First-principles data

Sc4SeS5 (C2/m), Sc vacancy, site 4i at 0.49 0 0.73, in the growth that favours it most
functional: r²SCAN with HSE06 band edges
remark: further charges may be stable
defect formation energy E^f for a mid-gap Fermi level: 1.57 eV

L12 MnNi3, -1% uniaxial strain along [001]
functional: r2SCAN
cell volume per atom: 11.1 Å³ per atom
measured: unstrained MnNi3 (Pm-3m): volume = 11.60 Å³/atom (diffraction)